Simulation summary

Formula; Symmetry; System; experiment; Theory; Remark; Volume per atom [Å³ per atom]
Cs2Rb2HgSb2; R-3m; -; -; r2SCAN; -; 53.0
Cu2AlTe3; Cc; -; -; r²SCAN+rVV10; -; 26.2
NiPd2Cd4; I4/mmm; -; -; SOGGA; -; 16.3
Rh2ZnPdBi8; Pmmm; -; -; r²SCAN+D3(BJ)-ATM; -; 25.7
Ca2TiO4; Pbam; -; -; r2SCAN; -; 12.1
TaTiCo6; Pmm2; -2% biaxial strain in the (001) plane; -; r2SCAN; doubtful; 11.8
KSnAs; P63mc; -; volume = 31.21 Å³/atom (diffraction); PBEsol; -; 31.0
Ta2Si; I4/mcm; +2.4% biaxial strain in the (110) plane; -; PET-OMAD-S (machine-learned potential); -; 16.3
AgAl(Te0.896S0.104)2; I-42d; disordered solid solution; -; r²SCAN+rVV10; -; 29.1
stannite-type Cu2HgSiTe4; -; -; -; r2SCAN; -; 28.0
CeMgRuRh; Pmmm; -; -; r2SCAN; -; 17.4
LaPd5; F-43m; -; LaPd5 (P6/mmm): volume = 17.97 Å³/atom (diffraction); r2SCAN; -; 18.0
BaSrAuGe2Si; Fmmm; -; -; r2SCAN; -; 26.0
NaNbAs2O7; P1; -; -; r2SCAN; -; 13.8
HfRuCoZn; F-43m; -; -; LDA; -; 13.6
Na2PbHgCl6; R3; +0.75% uniaxial strain along [1-100]; -; PBEsol; -; 26.6